SrLu2O4 (Fd-3m), at 300 K by r²SCAN → ω at 50% κph accumulation 46 cm-1, ω at 90% κph accumulation 116 cm-1
BaSrAg2O4 (#139) by r²SCAN → visible light transmittance of a 10 nm film 89 %, width of the photon-energy range with hyperbolic dispersion 1.76 eV, average interband dielectric loss factor ε″ over the 800–2500 nm band 0.20
chalcopyrite MgGeSb2 by r2SCAN+rVV10 → G 20 GPa, modulus of elasticity 53 GPa
NiTe2 (#205) by GGA-PBEsol → bulk modulus K 94 GPa [measured: NiTe2 (P-3m1): bulk modulus = 53.3 GPa (synchrotron powder XRD at room temperature)]